Computed values

GGA-PBEsol predicts that Co4 Ni1 Rh3 (#99) has a lattice parameter along the a axis of 2.593 angstrom, a cell length c of 13.88 angstrom, a calculated density of 10.73 g/cc, a mean nearest-neighbour distance of 2.497 angstrom, a shortest Ni nearest-neighbour distance of 2.565 angstrom and a distance from Ni to its farthest first-shell neighbor of 2.593 angstrom.

HSE06 hybrid DFT predicts that Mg2 Pb1 S3 (#164) has a lattice parameter along the a axis of 3.831 angstrom, a cell length c of 9.632 angstrom, a calculated density of 4.773 g/cc, a mean nearest-neighbour distance of 2.683 angstrom and a shortest interatomic distance of 2.627 angstrom.

rev-vdW-DF2 gives molybdite (MoO3) a lattice parameter along the a axis of 14.14 angstrom, a b of 3.703 angstrom, a cell length c of 3.902 angstrom, a calculated density of 4.680 g/cc and a mean nearest-neighbour distance of 1.770 angstrom. As measured, MoO3 (Pnma) has a = 13.86, b = 3.697, c = 3.962 Å (diffraction, on the paper's own axes) and a density of 4.71 g/cm³ (molybdite, 299 K, X-ray density).

r2SCAN meta-GGA predicts that Mg4Zr4Pd7Pt (Cm) has a lattice parameter along the a axis of 18.76 angstrom, a b of 4.387 angstrom, a cell length c of 7.597 angstrom, a calculated density of 8.145 g/cc, a mean nearest-neighbour distance of 2.695 angstrom and a conventional unit cell angle β of 113.8 °.

LAK predicts that Ag1 Ga1 Te2 (#122) has a lattice parameter along the a axis of 6.537 angstrom and a cell length c of 12.317 angstrom. When it is measured, a = 6.301, c = 11.96 Å (chalcopyrite, 298 K).

r2SCAN meta-GGA gives TiTaMo6 (P4/mmm) a lattice parameter along the a axis of 4.481 angstrom, a cell length c of 6.335 angstrom, a calculated density of 10.50 g/cc, a mean nearest-neighbour distance of 2.741 angstrom and a mean separation ⟨d⟩ between tantalum and its 8 closest neighbors of 2.748 angstrom.

r2SCAN meta-GGA predicts that P substituting for O in alpha-TeO2 (P41212) (6.25% P) has a lattice parameter along the a axis of 4.955 angstrom, a cell length c of 7.858 angstrom, a mean distance between the dopant and its 2 nearest neighbours of 2.511 angstrom and a change in average atomic volume of 6.504 %.

r2SCAN meta-GGA predicts that K2 O2 Pd1 (#36) has a lattice parameter along the a axis of 3.134 angstrom, a b of 11.04 angstrom and a cell length c of 9.545 angstrom.